When WSi2 (C11b, I4/mmm, Z = 2, single crystal, single-crystal X-ray diffraction) is measured, the unit cell volume is 80.87 Å³, or 13.48 Å³ per atom.
When SrMgSn (Pnma, 12 atoms per cell, diffraction) is measured, the unit cell volume is 352.1 Å³, or 29.35 Å³ per atom.
When Fe2Mo3O8 (kamiokite, P63mc, 26 atoms per cell) is measured, the unit cell volume is 291.1 Å³, or 11.19 Å³ per atom.
Researchers measured La4Ni3O10 (I4/mmm, Z = 2, single crystal, 301.15 K, single-crystal X-ray diffraction) and found that its unit cell volume is 412.7 Å³, or 12.14 Å³ per atom.